{"compound": "MnInAl2", "space_group": "P4/nmm", "method": "r2SCAN meta-GGA", "remark": "the magnetic order is undecided", "maximum atomic magnetic moment μ_max [μB]": 2.63, "magnetisation μ0M [T]": 0.00, "absolute spin polarisation at the Fermi level [%]": 0.00, "energy gain of the FM state over the most stable alternative spin configuration [meV per magnetic atom]": -2.1}
{"compound": "CmVO4", "space_group": "P21/c", "method": "r2SCAN meta-GGA", "maximum atomic magnetic moment μ_max [μB]": 6.50, "magnetisation μ0M [T]": 0.00, "energy gain of the FM state over the most stable alternative spin configuration [meV per magnetic atom]": -2}
{"compound": "Ga2CuCo", "space_group": "Fm-3m", "method": "r2SCAN meta-GGA", "maximum atomic magnetic moment μ_max [μB]": 0.88, "magnetisation μ0M [T]": 0.00, "absolute spin polarisation at the Fermi level [%]": 0.00, "energy gain of the FM state over the most stable alternative spin configuration [meV per magnetic atom]": -33}
{"compound": "ReOsCaNaO6", "space_group": "P21", "method": "HSE06 hybrid DFT", "maximum atomic magnetic moment μ_max [μB]": 1.17, "magnetisation μ0M [T]": 0.00}
{"compound": "NbCa6O8", "space_group": "Fm-3m", "method": "r2SCAN meta-GGA", "maximum atomic magnetic moment μ_max [μB]": 0.43, "magnetisation μ0M [T]": 0.00, "energy gain of the FM state over the most stable alternative spin configuration [meV per magnetic atom]": -1}
{"compound": "WCa3N3", "space_group": "Cmcm", "method": "r2SCAN meta-GGA", "remark": "the magnetic order is undecided", "maximum atomic magnetic moment μ_max [μB]": 0.03, "magnetisation μ0M [T]": 0.05, "absolute spin polarisation at the Fermi level [%]": 23}
{"compound": "protactinium diantimonide (PaSb2)", "space_group": "P4/nmm", "method": "r2SCAN+rVV10", "remark": "the magnetic order is undecided", "maximum atomic magnetic moment μ_max [μB]": 0.34, "magnetisation μ0M [T]": 0.00, "absolute spin polarisation at the Fermi level [%]": 0.00, "energy gain of the FM state over the most stable alternative spin configuration [meV per magnetic atom]": -1}
{"compound": "CuFeO5As", "space_group": "Pnma", "method": "r2SCAN+U", "maximum atomic magnetic moment μ_max [μB]": 3.84, "magnetisation μ0M [T]": 0.49, "energy gain of the FM state over the most stable alternative spin configuration [meV per magnetic atom]": -55}
{"compound": "magnesium manganese silicate olivine", "method": "r2SCAN+U+rVV10", "maximum atomic magnetic moment μ_max [μB]": 4.23, "magnetisation μ0M [T]": 0.00, "energy gain of the FM state over the most stable alternative spin configuration [meV per magnetic atom]": -15}
{"compound": "Cu4MnTe4", "space_group": "C2/m", "method": "r2SCAN meta-GGA", "remark": "the magnetic order is undecided", "maximum atomic magnetic moment μ_max [μB]": 4.32, "magnetisation μ0M [T]": 0.24, "absolute spin polarisation at the Fermi level [%]": 22, "energy gain of the FM state over the most stable alternative spin configuration [meV per magnetic atom]": 6}
{"compound": "chromium phosphate (CrPO4)", "space_group": "C2/m", "method": "r2SCAN meta-GGA", "maximum atomic magnetic moment μ_max [μB]": 2.34, "magnetisation μ0M [T]": 0.00, "energy gain of the FM state over the most stable alternative spin configuration [meV per magnetic atom]": -9, "experiment": "CrPO4 (Cmcm): ordered moment 2.55 μB (for Cr, give or take 0.1, at 5 K, by neutron diffraction, on a powder)"}
{"compound": "AlMn6Nb2Ti3", "space_group": "P-3m1", "method": "r2SCAN meta-GGA", "maximum atomic magnetic moment μ_max [μB]": 2.66, "magnetisation μ0M [T]": 0.00, "absolute spin polarisation at the Fermi level [%]": 0.00}
{"compound": "Ta3WS8", "space_group": "Ama2", "method": "r2SCAN+rVV10", "remark": "the magnetic order is undecided", "maximum atomic magnetic moment μ_max [μB]": 0.30, "magnetisation μ0M [T]": 0.00, "absolute spin polarisation at the Fermi level [%]": 18, "energy gain of the FM state over the most stable alternative spin configuration [meV per magnetic atom]": -1}
{"compound": "VScCoS4", "space_group": "C2/m", "method": "r2SCAN+rVV10", "maximum atomic magnetic moment μ_max [μB]": 2.15, "magnetisation μ0M [T]": 0.00}
{"compound": "TiVAlN", "space_group": "P63mc", "method": "r2SCAN meta-GGA", "maximum atomic magnetic moment μ_max [μB]": 0.65, "magnetisation μ0M [T]": 0.00, "absolute spin polarisation at the Fermi level [%]": 0.00, "energy gain of the FM state over the most stable alternative spin configuration [meV per magnetic atom]": -5}
{"compound": "Cu2MgP2O8", "space_group": "P-1", "method": "r2SCAN+U", "maximum atomic magnetic moment μ_max [μB]": 0.74, "magnetisation μ0M [T]": 0.00, "energy gain of the FM state over the most stable alternative spin configuration [meV per magnetic atom]": -10}
{"compound": "PdVGe", "space_group": "Pnma", "method": "r2SCAN meta-GGA", "maximum atomic magnetic moment μ_max [μB]": 2.10, "magnetisation μ0M [T]": 0.00, "absolute spin polarisation at the Fermi level [%]": 0.00, "energy gain of the FM state over the most stable alternative spin configuration [meV per magnetic atom]": -174}
{"compound": "RhCrFeO4", "space_group": "Imma", "method": "r2SCAN+U", "maximum atomic magnetic moment μ_max [μB]": 3.32, "magnetisation μ0M [T]": 0.15, "energy gain of the FM state over the most stable alternative spin configuration [meV per magnetic atom]": -26}
{"compound": "Cu5O7", "space_group": "C2/c", "method": "r2SCAN meta-GGA", "remark": "the magnetic order is undecided", "maximum atomic magnetic moment μ_max [μB]": 0.22, "magnetisation μ0M [T]": 0.07, "absolute spin polarisation at the Fermi level [%]": 50, "energy gain of the FM state over the most stable alternative spin configuration [meV per magnetic atom]": -1.1}
{"compound": "Mn3Fe2SiC", "space_group": "Cmcm", "method": "r2SCAN meta-GGA", "maximum atomic magnetic moment μ_max [μB]": 3.33, "magnetisation μ0M [T]": 0.00, "absolute spin polarisation at the Fermi level [%]": 0.00, "energy gain of the FM state over the most stable alternative spin configuration [meV per magnetic atom]": -68}
{"compound": "Fe2OF4", "space_group": "Pmma", "method": "r2SCAN+U", "maximum atomic magnetic moment μ_max [μB]": 4.01, "magnetisation μ0M [T]": 0.00, "energy gain of the FM state over the most stable alternative spin configuration [meV per magnetic atom]": -167.3}
{"compound": "In3Ce7O2", "space_group": "I4/mmm", "method": "r2SCAN meta-GGA", "remark": "the magnetic order is undecided", "maximum atomic magnetic moment μ_max [μB]": 1.06, "magnetisation μ0M [T]": 0.00, "absolute spin polarisation at the Fermi level [%]": 0.00, "energy gain of the FM state over the most stable alternative spin configuration [meV per magnetic atom]": -9}
{"compound": "Pt5NiVTa", "space_group": "P4/mmm", "method": "r2SCAN meta-GGA", "maximum atomic magnetic moment μ_max [μB]": 1.99, "magnetisation μ0M [T]": 0.21, "absolute spin polarisation at the Fermi level [%]": 76, "energy gain of the FM state over the most stable alternative spin configuration [meV per magnetic atom]": 10.5}
{"compound": "CuAuO4Se", "space_group": "P-1", "method": "r2SCAN+rVV10", "maximum atomic magnetic moment μ_max [μB]": 0.65, "magnetisation μ0M [T]": 0.00, "energy gain of the FM state over the most stable alternative spin configuration [meV per magnetic atom]": -13}